{"compound": "Cs3F6Tl", "space_group": "I4/mmm", "method": "DFT-r2SCAN", "atomic volume [Å3/atom]": 24.4, "experiment": "volume = 22.22 Å³/atom (diffraction)"}
{"compound": "InNTiZr", "space_group": "P-3m1", "system": "(10-10) surface plane", "method": "DFT-r2SCAN", "workfunction [eV]": 3.79}
{"compound": "AgNi2AlO4", "space_group": "I-42m", "system": "-1.2% biaxial strain in the (110) plane", "method": "DFT-PBEsol", "total magnetic moment per atom [Bohr magnetons per atom]": 0.50}
{"compound": "F8K2Re", "space_group": "Pnma", "method": "DFT-r2SCAN", "average electron effective mass [m0]": 27.00}
{"compound": "CrFe2NPt", "space_group": "P4/mmm", "method": "DFT-r2SCAN", "magnitude of ms(Cr) with SOC [μB]": 2.33, "magnitude of ms(Fe) with SOC [μB]": 2.75, "magnitude of ms(Pt) with SOC [μB]": 0.25, "total spin magnetic moment with spin-orbit coupling [μB per formula unit]": 3.15}
{"compound": "Ga3Ge2La3Ni", "space_group": "P-62m", "method": "DFT-r2SCAN", "B0 [GPa]": 72}
{"compound": "Ba3N8O6P6", "space_group": "P-3", "system": "at a temperature of 600 K", "method": "DFT-r2SCAN", "κ_lat [W/m-K]": 2.5, "phonon thermal conductivity of the isotopically pure crystal [W/m-K]": 2.5, "κph with boundary scattering for 100 nm grains [W/m-K]": 2.1, "thermal diffusivity due to phonons [mm²/s]": 0.92, "isochoric volumetric heat capacity [MJ/(m³ K)]": 2.67, "mode-heat-capacity-weighted average anharmonic linewidth as a percentage of frequency": 2.3}
{"compound": "Al5Mo", "space_group": "P6322", "system": "hole-type charge carriers", "method": "HSE06 + spin-orbit coupling", "Seebeck coefficient S at room temperature and doping concentration 1e+18 cm⁻³ [uV/K]": 3, "Seebeck coefficient S at room temperature and doping concentration 1e+19 cm⁻³ [uV/K]": 3, "Seebeck coefficient S at room temperature and doping concentration 1e+21 cm⁻³ [uV/K]": 2}